Computed values

Q: What does DFT-r2SCAN give for Na2SO3 (P-3)?
A: The S 3p electron count per atom (filled states) is 2.1, the normalized first moment of the occupied S 3p projected density of states about the VBM is -5.34 eV, the O 2p electron count per atom (filled states) is 5.0 and the normalized first moment of the occupied O 2p projected density of states about the VBM is -3.35 eV.

Q: What does DFT-r2SCAN give for SrZrO3 (R-3m)?
A: The magnetic moment per atom is 0.00 μB per atom.

Q: What does DFT-r2SCAN give for a SrRh2B2(010) slab (Fddd) (B-terminated, with SrRh2 beneath)?
A: The electron work function is 3.83 eV.

Task: estimate the r2SCAN+U result for a neutral O vacancy in MnH2CPO6 (C2/m) (site 8j at 0.21 0.39 0.49, O-rich).
Answer: Δμ_tot 0.0 μ_B

Q: What does DFT-PBEsol give for FePt2Ga (I4/mmm)?
A: The unit cell dimension a is 3.900 angstrom, the c is 7.326 angstrom, the theoretical density is 15.37 g cm⁻³, the average nearest-neighbor distance is 2.675 angstrom, the shortest Pt–X distance (X in the first shell) is 2.675 angstrom and the longest center-to-vertex distance in the Pt coordination polyhedron is 2.758 angstrom.

Task: estimate the HSE06+SOC result for holes in C2H4AgN5O5 (Cc) (remark: The holes are so heavy that they may hop rather than move in bands, which the calculation assumes).
Answer: max. power factor/τ (T = 300 K) 3.7 ×10¹⁰ W/(m K² s), max. power factor/τ (T = 600 K) 4.0 ×10¹⁰ W/(m K² s) and max. power factor/τ (T = 900 K) 3.7 ×10¹⁰ W/(m K² s)

Task: estimate the rMS-RPBEl result for Pt2B (P6_3/mmc).
Answer: D(E) averaged from about 0.2 eV below to about 0.2 eV above EF 0.576 states/eV per atom

Task: estimate the r2SCAN with HSE06 band edges result for Mg on Ga's site in SrLaGaO4 (I4mm) (remark: further charges may be stable).
Answer: unpaired-electron count n_unp at a net charge of 0 1 and unpaired-electron count n_unp at a net charge of -1 0.00

In the lab, Lu (P63/mmc) shows a volume of 29.50 Å³/atom (diffraction).
Q: What does DFT (LDA) give for hexagonal close-packed Lu?
A: The mean atomic volume is 26.0 Å3/atom.

Experimentally, ScNbO4 (monoclinic wolframite-type, P2/c) has a band gap of 4.8 eV (powder, UV-vis diffuse reflectance).
Q: What does GW (G₀W₀@PBEsol) give for ScNbO4 (C2/m)?
A: The theoretical smallest valence-to-conduction band gap at the same k-point is 5.578 eV.

Task: estimate the r2SCAN+U result for Li5MnBr8 (Cmmm).
Answer: largest sphere-integrated spin magnetic moment 4.04 μ_B

Q: What does HSEsol give for a WFe2Ni(100) slab (I-4m2) (7.2 Å film)?
A: The theoretical band gap is 0.00 eV.